DFT results

Al5InP2As4 in P3m1 | PET-OMAD-S (machine-learned potential) (remark: without LO-TO splitting) | highest zone-center phonon 440 cm⁻¹
TaNb2MoC2 in P3m1, Si substituting for C (next to 6 Nb), 1 in 8 | r²SCAN | substitution energy 3.74 eV
pyrite-type ruthenium ditelluride, Se substituting for Te (Se_Te), in the growth that favours it most | r²SCAN with HSE06 band edges | formation energy with Fermi level at valence band top (charge 0) 0.23 eV
TiLaGe3 in P6_3/mmc | r²SCAN + SOC (remark: The undoped crystal's own electrons and holes change the coefficient by 10 μV/K or more up to 10²¹ per cm³ at 300 K, up to 10²¹ at 600 K and up to 10²¹ at 900 K, and the second set's often at heavier doping and lower temperature too. Those values, of which some even have their sign reversed, hang on the overlap, and on giving electrons and holes the same relaxation time. HSE06 gives these bands no gap) | undoped conductivity over relaxation time (300 K) 140 ×10¹⁸ per Ω m s | undoped conductivity over relaxation time (600 K) 150 ×10¹⁸ per Ω m s | undoped conductivity over relaxation time (900 K) 150 ×10¹⁸ per Ω m s
InB3O6 in Ibam | r²SCAN | hole mass (along c) 1.2 m_e | hole mass (along b) 1.6 m_e | hole mass (along a) 8.6 m_e
NiCoLa2 in Amm2 | r²SCAN | electrons per atom (filled shells, Ni 3d) 8.8 | band centre from the Fermi level (filled shells, Ni 3d) -1.99 eV
NiFe2Mn in I4/mmm | r²SCAN | interband ε2 (0.5 eV) 21 | interband ε2 (0.75 eV) 24 | interband ε2 (1 eV) 26 | interband ε2 (1.25 eV) 34 | interband ε2 (1.5 eV) 35 | interband ε2 (2 eV) 28
Al3Ni2Ce in P6/mmm | optB88-vdW | magnetic moment 0.00 μB per atom
ordered PtS0.5Te1.5 in C2/m, nanosheet, 2 layers | rVV10 | density of states within about 0.2 eV of the Fermi level 0.164 states/eV per atom
MnSc2FeO6 in R-3 | GGA-PBEsol (remark: not the ground state) | magnetic moment 0.70 μB per atom
vanadium trifluoride oxide (VOF3) in Pca2_1 | r²SCAN+rVV10 | mean Bader charge (V) 2.43 e | mean Bader charge (O) -0.66 e | mean Bader charge (F) -0.59 e
TiMnS4 in P2/m, sheet, 2 layers | HSE12s | largest spin moment on one atom 3.662 μB
Au (110)/Te2O5 (100) interface, fit 4 | r²SCAN+rVV10 (remark: this method failed a lab check: work of separation) | work of separation 1.24 J/m²
Ta3Zn2Bi3O14 in R-3m | r²SCAN | energy above hull 64 meV/atom | cohesive energy 5.56 eV/atom | density 8.96 g/cm³ | formation energy with spin-orbit coupling -2.145 eV/atom
X1-yttrium oxyorthosilicate | r²SCAN | isochoric specific heat at 298 K 0.503 J/(g K)
In2GeTe3 in Immm | r²SCAN | shear modulus 21 GPa | Young's modulus 55 GPa
Cr6CaGe6 in Amm2 | r²SCAN | elastic constant (C44) 70.8 GPa | elastic constant (C55) 89.4 GPa | elastic constant (C66) 81.3 GPa
Hg2SiSe4 in I-4 | r²SCAN+rVV10 | formation energy -0.37 eV per atom
Rh5ThAs2 in Immm | r²SCAN | density 11.25 g/cm³ | energy above competing phases 13 meV/atom | cohesive energy 5.61 eV/atom | states at Fermi level 0.37 per eV per atom
CdInAlTeSe3 in P1 | r²SCAN+rVV10 | energy above hull 27 meV/atom | cohesive energy 3.37 eV/atom | density 5.14 g/cm³ | formation energy with spin-orbit coupling -0.744 eV/atom
LiNbO2 in P63/mmc, -3.6% uniaxial strain along [11-20] | r²SCAN | volume 9.3 Å³ per atom; vs measured: unstrained LiNbO2 (P63/mmc): volume 9.66 Å³/atom (diffraction)
barium closo-dodecaborate (BaB12H12) in P31c, at 600 K | r²SCAN | isochoric heat capacity 2.51 MJ/(m³ K)
Ni3SiH in Pm-3m | r²SCAN | shear modulus 82 GPa | Young's modulus 219 GPa
AgAuY2 in Amm2 | HSEsol | lowest optical phonon at the zone centre (negative if imaginary) 82.92 cm⁻¹
Al3MgSr2 in R-3m | r²SCAN | wavelength (dip in reflectance) 510 nm | reflectance (dip in reflectance) 53 %
barium tetrafluoridobromate(III) (BaBr2F8) in I-4 | r²SCAN (remark: signs depend on the cell's orientation) | Pockels coefficient (r51) 1.81 pm/V | Pockels coefficient (r41) 1.65 pm/V | Pockels coefficient (r63) 1.46 pm/V | Pockels coefficient (r13) 0.72 pm/V
Rb2AgFeF6 in Fm-3m | r²SCAN+U | electrons per atom (filled shells, Rb 4p) 6.0 | band centre from the valence band top (filled shells, Rb 4p) -9.63 eV | electrons per atom (filled shells, Ag 4d) 9.9 | band centre from the valence band top (filled shells, Ag 4d) -1.13 eV | electrons per atom (filled shells, Fe 3d) 5.5 | band centre from the valence band top (filled shells, Fe 3d) -6.73 eV
Ca6Bi2P in P21/c | r²SCAN+rVV10 | mean Bader charge (Bi) -2.23 e | mean Bader charge (P) -2.15 e
C4H6S4 in P2_1/c | HSE06+D3(BJ) | calculated smallest direct gap 1.953 eV
Al2AgLiTe4 in I-4 | LDA | electron effective mass 0.17 electron masses
gamma-YPS, Mg substituting for Y (Mg_Y), in the growth that favours it most | r²SCAN with HSE06 band edges (remark: further charges may be stable) | formation energy with Fermi level in mid gap 0.15 eV
GaZn2Y in Amm2 | PET-OMat-S (machine-learned potential) (remark: without LO-TO splitting) | highest zone-center phonon 212 cm⁻¹